First-principles data

monoclinic PbCd$_2$Te$_3$ (Cc, monoclinic) was studied in hybrid DFT (HSE06), where its calculated smallest direct gap equals 2.152 eV.
trigonal TiPtS$_4$ (P$\bar{3}$m1, trigonal) was studied in r2SCAN+D3(BJ), where its calculated smallest direct gap equals 0.526 eV.
trigonal In$_6$AsP$_5$ (P31m, trigonal) (+3% shear strain between [11-20] and [1-100]) was studied in hybrid DFT (HSE06), where its calculated smallest direct gap equals 1.188 eV, its energy relative to the unstrained structure equals 2.500 meV per atom and its shearing stress equals 1.025 GPa.
Experimentally, Al0.5In0.5N (alloy, wurtzite, P63mc) has an optical gap of 2.56 eV (film, sputtered on sapphire, degenerate n-type 10^20-10^21 cm-3, Burstein-Moss shifted). Within DD-PBE0, trigonal InAlN$_2$ (P3m1, trigonal) is found to have a calculated smallest direct gap of 2.078 eV.
Within B3LYP, ZnCdGa4O8 (C2/m) (+1.2% shear strain between [001] and [010]) is found to have a calculated smallest direct gap of 3.048 eV.
Within DD-r2SCANH, reidite (zirconium orthosilicate) (I4$_1$/a, tetragonal) (at 16 GPa) is found to have a calculated smallest direct gap of 7.239 eV and a median optical transition energy E$_{med}$ of 12.99 eV.
orthorhombic InGa$_2$AlSb$_4$ (Amm2, orthorhombic) (-3% biaxial strain in the (100) plane) was studied in DFT (LDA) (remark: doubtful: the gap is so narrow that the bands may be crossed or inverted), where its calculated smallest direct gap equals 0.234 eV.
Experimentally, LiZnN (F-43m) has a band gap of 1.98 eV (photoacoustic spectroscopy). Within DD-r2SCANH, cubic LiZnN (lithium zinc nitride) (F$\bar{4}$3m, cubic) is found to have a calculated smallest direct gap of 1.970 eV.
Within GW (G0W0 from r2SCAN), trigonal Mo$_3$Se$_4$Te$_2$ (P3m1, trigonal) (at 2 GPa) is found to have a calculated smallest direct gap of 1.255 eV.
Within HSE06+D3, ZrPtS4 (P2/m) (+1% uniaxial strain along [001], other dimensions held) is found to have a calculated smallest direct gap of 1.857 eV, an energy relative to the unstrained structure of 0.529 meV per atom and a uniaxial normal stress (compression negative) of 0.943 GPa.
Within B3PW91, tetragonal SrMg$_2$P$_2$ (I4/mmm, tetragonal) is found to have a calculated smallest direct gap of 2.455 eV.
rhombohedral SiGe$_3$ (R3m, rhombohedral) was studied in DFT (LDA), where its calculated smallest direct gap equals 0.628 eV.
Within HSE06+D3(BJ), triclinic C$_{24}$H$_{15}$F$_6$O$_8$PSe$_8$ (P$\bar{1}$, triclinic) is found to have a calculated smallest direct gap of 0.178 eV.
In the lab, bulk MgTiO3 (geikielite, R-3) shows a band gap of 3.7 eV. Within HISS, the (100) surface of triclinic MgTiO$_3$ (magnesium metatitanate) (P$\bar{1}$, triclinic) (5.0 Å film) is found to have a calculated smallest direct gap of 6.005 eV.
Within hybrid DFT (HSE06), orthorhombic Pb$_4$SnS$_4$Se (Imm2, orthorhombic) is found to have a calculated smallest direct gap of 0.531 eV.
Within DFT (LDA), SiF2O3S2 (P3121) is found to have a calculated smallest direct gap of 2.261 eV.
Within DD-r2SCANH, rhombohedral CaZnSbH (R$\bar{3}$m, rhombohedral) is found to have a calculated smallest direct gap of 2.339 eV.
C6H10Se6 (C2) (at 6 GPa) was studied in HSE06+D3(BJ), where its calculated smallest direct gap equals 1.932 eV.
Within r2SCAN+SOC, monoclinic La$_4$N$_2$S$_3$ (C2/c, monoclinic) is found to have a calculated smallest direct gap of 2.098 eV.
Within DD-r2SCANH, C26H26S2 (P-1) (at 2 GPa) is found to have a calculated smallest direct gap of 3.749 eV.
Within hybrid DFT (HSE06), RbAg2YCl6 (R-3) is found to have a calculated smallest direct gap of 4.740 eV, a VRH shear modulus G of 4.93 GPa, a Hill-averaged Young's modulus of 13.28 GPa, a C11 of 26.65 GPa, a C12 of 14.35 GPa and a C13 of 8.71 GPa.
In the lab, unstrained Cu2ZnSnSe4 (I-4) shows a band gap of 1.0 eV. Within hybrid DFT (HSE06), kesterite-type CZTSe (+1% biaxial strain in the (100) plane) is found to have a calculated smallest direct gap of 0.879 eV, an energy relative to the unstrained structure of 0.935 meV per atom and a direction-averaged in-plane stress σ$_{ip}$ (positive for tension) of 0.697 GPa.
Within DFT (LDA), monoclinic Ag$_3$I$_2$ClBr$_6$ (C2/m, monoclinic) is found to have a calculated smallest direct gap of 0.278 eV.
Within PBEsol+SOC, rhombohedral FrInSe$_2$ (R$\bar{3}$m, rhombohedral) is found to have a calculated smallest direct gap of 0.745 eV.